- AlVO4 (No. 12), native oxygen interstitial: r2SCAN with HSE06 band edges number of unpaired electrons (q = +2) 0.00, number of unpaired electrons (q = +1) 1, number of unpaired electrons (q = 0) 0.00, number of unpaired electrons (q = -2) 0.00
- ZnGa2GeN4 (No. 121), nickel atom occupying a zinc lattice site: r2SCAN with HSE06 band edges (remark: further charges may be stable) number of unpaired electrons (q = +1) 3, number of unpaired electrons (q = 0) 2
- LiGdPtSn (No. 216): r2SCAN shifted to the HSE06 gap absorption coefficient at 589 nm from direct transitions 42 per μm, theoretical maximum power conversion efficiency of a 0.5 μm thick solar cell from direct absorption 18.4 %
- MgCd5Y3Ag3 (No. 44): PBEsol bulk elastic modulus 74 GPa
- CoTaO4 (No. 13): r2SCAN+U nearest-neighbour bond length d(Co–O) 1.89 Å, nearest-neighbour bond length d(Ta–O) 1.92 Å
- RbNbB2O6 (Pmn21): r²SCAN atomic volume 14.1 Å³ per atom [measured: RbNbB2O6 (Pc): volume = 13.71 Å³/atom (diffraction)]
- CaClI (No. 12), -1.5% [001] uniaxial strain: GW (G0W0 from HSE06) calculated minimum direct band gap 6.823 eV
- CuNi2(SeO3)2Cl2 (No. 12): r2SCAN+U+rVV10 shifted to the HSE06 gap n(0) 1.96, electronic dielectric constant 3.85, refractive index n (λ = 589 nm) 2.01, Δn(λ → ∞) 0.132, optical anisotropy Δn (589 nm) 0.151, V-number 28
- La4N3 (No. 139): r2SCAN+SOC near-Fermi-level density of states (DOS, window half-width ≈ 0.2 eV) 0.382 states/eV per atom
- ScCoAl4 (No. 51): r²SCAN Sc 3d electron count per atom (filled states) 1.9, barycentre of the filled part of the Sc 3d band referenced to the Fermi energy -2.34 eV, Co 3d electron count per atom (filled states) 8.1, barycentre of the filled part of the Co 3d band referenced to the Fermi energy -2.33 eV, Al 3p electron count per atom (filled states) 2.3, barycentre of the filled part of the Al 3p band referenced to the Fermi energy -4.09 eV
- Ag3Bi3NpS8 (No. 166): r²SCAN m(Np) 2.96 μB
- Mg4ZrAg5 (No. 123), (110) biaxial strain, ε = +1%: r2SCAN+rVV10 near-Fermi-level density of states (DOS, window half-width ≈ 0.2 eV) 0.461 states/eV per atom
- Hf3RuRh4 (No. 55): PBEsol mass per unit volume 13.76 g/cc, E_hull (compound itself excluded from the hull) 27 meV atom⁻¹, density of states at the Fermi level 0.55 per eV per atom
- Fe2OsCl8 (No. 1): r2SCAN+U+rVV10 shifted to the HSE06 gap real part of the refractive index at 589 nm with the electric field 16° off the a axis 1.85, real part of the refractive index at 589 nm with the electric field 14° off the b axis 2.07, n (λ = 589 nm, E nearly ⊥ ab) 2.18
- CuCr2O7·2H2O (No. 14): r2SCAN+rVV10 m(Cu) 0.71 μB
- Al5C3N (No. 194), phosphorus atom occupying a carbon lattice site, 2a site, fractional coordinates 0, 0, 0, growth limit where the defect forms most readily: r2SCAN with HSE06 band edges formation energy at the VBM for charge state +1 -0.33 eV, formation energy at the VBM for charge state 0 1.97 eV
- Rb3AgTe2 (No. 167): r2SCAN+rVV10 energy above the convex hull 40 meV atom⁻¹, atomization energy per atom 2.71 eV atom⁻¹, mass per unit volume 3.74 g/cc, DFT+SOC formation energy -0.928 eV atom⁻¹
- BaGe2P2 (No. 105), germanium vacancy, Wyckoff position 4e at (0.17, 0.5, 0.62): r2SCAN with HSE06 band edges ZPL position for electron capture by a center of charge +1 0.90 eV, Franck–Condon shift for electron capture at charge +1 0.31 eV, photoluminescence peak energy for radiative recombination of a conduction-band electron with the defect in charge state +1 0.60 eV, FWHM at 300 K of the luminescence from electron capture by a centre of charge +1 0.30 eV
- Mg2Fe2Ge2N (No. 12): r²SCAN minimum distance from N to its nearest neighbors 1.715 Å, longest center-to-vertex distance in the N coordination polyhedron 1.715 Å
- Sr5V3O12(O2) (No. 176): HSE06 calculated band gap in one spin channel 5.39 eV
- Sc2O2Se (P63/mmc), electrons: HSE06 with spin–orbit coupling thermopower at 600 K for a doping level of 1e+18 cm⁻³ -603 μV K⁻¹, thermopower at 600 K for a doping level of 1e+19 cm⁻³ -405 μV K⁻¹, thermopower at 600 K for a doping level of 1e+20 cm⁻³ -215 μV K⁻¹, thermopower at 600 K for a doping level of 1e+21 cm⁻³ -68 μV K⁻¹
- Pt7InSi2 (No. 139): r²SCAN plasma energy 4.43 eV, RMS Fermi velocity 6.47 ×10⁵ m/s, electrical resistivity times electron MFP 17.5 ×10⁻¹⁶ Ω m², ħω_p,min 4.26 eV, largest principal plasma frequency 4.76 eV, ρλ along the most favorable axis 14.1 ×10⁻¹⁶ Ω m²
- MoFeIr2 (No. 139): r²SCAN m(Mo) -0.33 μB, m(Fe) 2.96 μB, m(Ir) 0.09 μB
- Sr2Sb2O2Se3 (No. 12), n-type carriers: r2SCAN with spin–orbit coupling (remark: The undoped crystal's own electrons and holes change the coefficient by 10 μV/K or more up to 10¹⁸ per cm³ at 900 K, and the second set's often at heavier doping and lower temperature too. Those values hang on the gap, and on giving electrons and holes the same relaxation time. r2SCAN usually makes a gap too narrow. HSE06 gives these bands a gap of 1.12 eV) maximum PF/τ at 300 K 13 ×10¹⁰ W/(m K² s), maximum PF/τ at 600 K 37 ×10¹⁰ W/(m K² s), maximum PF/τ at 900 K 59 ×10¹⁰ W/(m K² s)